r²SCAN gives the (1 0 0) face of InCr2Se4 [Fd-3m, no. 227] (terminated by a half layer of In over 2 Se) a mean surface energy of 0.45 J/m² and a mean tensile surface stress averaged over directions of 1.9 N/m.

r²SCAN gives TiMoAl6 [P4/mmm, no. 123] a volume of 15.1 Å³ per atom.

r²SCAN gives 151Eu Mössbauer spectroscopy of EuMgCdAs2 [P3m1, no. 156] an isomer shift against EuF3 (Eu) of -11.6 mm/s, a quadrupole coupling (Eu) of 0.27 mm/s, a field gradient Vzz (Eu) of 0.22 ×10²¹ V/m² and a field gradient's asymmetry (Eu) of 0.00.

r²SCAN gives Sc3ZrN3 [I-43m, no. 217] a states at the Fermi level per eV per atom of its element (Sc 3d) of 0.42, a states at the Fermi level per eV per atom of its element (Zr 4d) of 0.90 and a states at the Fermi level per eV per atom of its element (N 2p) of 0.052.

r²SCAN+rVV10 gives C22H26Cl2N6Pd [P-1, no. 2] a mean Bader basin volume (N) of 11.0 Å³, a mean Bader basin volume (H) of 6.3 Å³, a mean Bader basin volume (Pd) of 17.5 Å³, a mean Bader basin volume (C) of 10.2 Å³ and a mean Bader basin volume (Cl) of 31.8 Å³.

r²SCAN predicts that Li2HgZnF6 [R3] has a mean Bader basin volume (Li) of 2.9 Å³, a mean Bader basin volume (Hg) of 17.4 Å³, a mean Bader basin volume (Zn) of 9.0 Å³ and a mean Bader basin volume (F) of 13.1 Å³.

PBEsol predicts that Nb2AsP [Cm] (+1.5% uniaxial strain along [001]) has a volume of 16.4 Å³ per atom.

HSE06 predicts that BaCeN2 [P6_3/mmc, no. 194] has a calculated least direct gap of 1.71 eV and a calculated band gap with spin-orbit coupling of 1.50 eV.

r²SCAN + SOC predicts that CaMg5Bi4 [P-3m1, no. 164] (remark: The undoped crystal's own electrons and holes change the coefficient by 10 μV/K or more up to 10¹⁹ per cm³ at 300 K, up to 10²⁰ at 600 K and up to 10²⁰ at 900 K, and the second set's often at heavier doping and lower temperature too. Those values, of which some even have their sign reversed, hang on the gap, and on giving electrons and holes the same relaxation time. r2SCAN usually makes a gap too narrow. HSE06 gives these bands no gap) has a undoped Seebeck coefficient (a, 300 K) of -209 μV/K, a undoped Seebeck coefficient (a, 600 K) of -161 μV/K, a undoped Seebeck coefficient (a, 900 K) of -135 μV/K, a undoped Seebeck coefficient (c, 300 K) of 99 μV/K and a undoped Seebeck coefficient (c, 600 K) of 81 μV/K.

r²SCAN+rVV10 gives Na3Sr3GaAs4 [P6_3mc, no. 186] a mean Bader charge (Na) of 0.81 e, a mean Bader charge (Sr) of 1.39 e, a mean Bader charge (Ga) of 0.50 e and a mean Bader charge (As) of -1.77 e.

r²SCAN gives a self-trapped hole (STH) in tetragonal strontium hafnate [I4/mcm, no. 140] (remark: The perfect crystal gains by a distortion that a defect or a carrier set off in another calculation, so it is probably unstable at 0 K, and these numbers are for the undistorted form) a trapping energy of 0.49 eV, a level above valence band of 1.56 eV, a distortion energy of 1.07 eV and a hopping barrier of 0.06 eV.

r²SCAN gives ZrAl2Si [I4/mmm, no. 139] a states at the Fermi level per eV per atom of its element (Zr 4d) of 0.75, a states at the Fermi level per eV per atom of its element (Al 3p) of 0.11 and a states at the Fermi level per eV per atom of its element (Si 3p) of 0.45.

r²SCAN+rVV10 gives the NbSe2/single-layer ZrS3 junction a unrelaxed work of separation of 0.282 J/m², a spacing of 3.35 Å, a work function of the contact of 5.78 eV and a change of vacuum level on adding the sheet of -0.118 eV.

r²SCAN predicts that AlGe3MoN5 [P-1, no. 2] has a magnetic moment of 0.00 μB per atom.

r²SCAN + SOC predicts that holes in ZnPdPt2O6 [Cmmm] (remark: The undoped crystal's own electrons and holes change the coefficient by 10 μV/K or more up to 10¹⁹ per cm³ at 900 K, and the second set's often at heavier doping and lower temperature too. Those values hang on the gap, and on giving electrons and holes the same relaxation time. r2SCAN usually makes a gap too narrow. HSE06 gives these bands a gap of 2.18 eV) has a Seebeck coefficient at 900 K (doping 1e+18 per cm³) of 402 μV/K, a Seebeck coefficient at 900 K (doping 1e+19 per cm³) of 539 μV/K, a Seebeck coefficient at 900 K (doping 1e+20 per cm³) of 357 μV/K and a Seebeck coefficient at 900 K (doping 1e+21 per cm³) of 154 μV/K.

HSE06 predicts that C8H12FeK2N12 [R-3, no. 148] has a calculated band gap of 5.74 eV.

LDA gives Li4CaSb2 [R-3m, no. 166] a formation energy of -0.82 eV per atom.

r²SCAN gives BaSrF4 [R-3m, no. 166] a bulk over shear modulus of 2.34, a longitudinal sound speed of 4.76 km/s, a transverse sound speed of 2.48 km/s, a mean sound speed of 2.78 km/s, a Debye temperature of 316 K and a minimum lattice thermal conductivity of 0.79 W/(m K).

r²SCAN+rVV10 predicts that Sb2AsTe [R-3m, no. 166] has an elastic constant (C11) of 86.6 GPa, an elastic constant (C12) of 45.4 GPa, an elastic constant (C13) of 63.5 GPa, an elastic constant (C33) of 72.3 GPa, an elastic constant (C44) of 37.8 GPa and an elastic constant (C14) of 23.3 GPa.

r²SCAN predicts that LaNiCu [Pmma, no. 51] has an absorption of a small sphere in water (400 to 700 nm) of 16 μm²/μm³ and an absorption of a small sphere in water (700 to 1350 nm) of 5.1 μm²/μm³.

r²SCAN predicts that Sc8NiCu2 [C2/m, no. 12] has a volume of 20.1 Å³ per atom.

HSE06 gives strontium germanate (SrGeO3) [P-1, no. 2] a volume of 15.2 Å³ per atom. Experiment gives it a volume of 15.06 Å³/atom (diffraction).

r²SCAN with HSE06 band edges predicts that substitutional carbon on the oxygen site in Ba5Pt2O9 [P321, no. 150] (Wyckoff position 3f (0.15, 0, 0.5), growth conditions most favorable for the defect) has a formation energy with Fermi level at valence band top (charge +2) of 6.25 eV, a formation energy with Fermi level at valence band top (charge +1) of 6.82 eV, a formation energy with Fermi level at valence band top (charge 0) of 7.76 eV, a formation energy with Fermi level at valence band top (charge -1) of 9.43 eV and a formation energy with Fermi level at valence band top (charge -2) of 12.76 eV.

PBEsol gives MoRh6Ga [P4/mmm, no. 123] an elastic constant C33 of 424.3 GPa, an elastic constant C44 of 193.7 GPa, a Poisson's ratio (Hill average) of 0.282, a longitudinal speed of sound in a polycrystal of 6.223 km/s, a transverse speed of sound in a polycrystal of 3.431 km/s and an elastic Debye temperature of 475.8 K.

r²SCAN+rVV10 predicts that the (12-1) surface of Ba5SiO4Br6 [C2/c] (ending in Si over BaOBr2, from the bulk band edges) has a surface electron affinity of 0.66 eV.

HSEsol gives CdRh2In [Fm-3m, no. 225] a lowest optical phonon at the zone centre (negative if imaginary) of 168.8 cm⁻¹.

HSE06 predicts that Ca3Lu4O9 [R3, no. 146] has a calculated band gap of 5.38 eV.

r²SCAN predicts that TiPt2Ga2 [Pmmn] has a formation energy of -0.79 eV per atom.

r²SCAN gives BaCaAs2O7 [P-1, no. 2] a bulk modulus of 60 GPa.

PBEsol+DMFT gives TiNbAl6 [P4/mmm, no. 123] a largest lasting moment of a d shell in the paramagnet of 0.190 μB, a largest instantaneous moment of a d shell of 1.721 μB and a mass enhancement of the quasiparticles of 1.103.

r²SCAN gives Mn17Fe12 [I-43m, no. 217] a volume of 13.1 Å³ per atom.

HSE06 predicts that substitutional thulium on the cadmium site in Cd2GeSiAs4 [I-4, no. 82] (Wyckoff 2c, x = 0, y = 0.5, z = 0.25) (remark: 4f levels left out) has a transition level above valence band (+1/0) of 1.01 eV and a transition level below conduction band (+1/0) of 0.00 eV.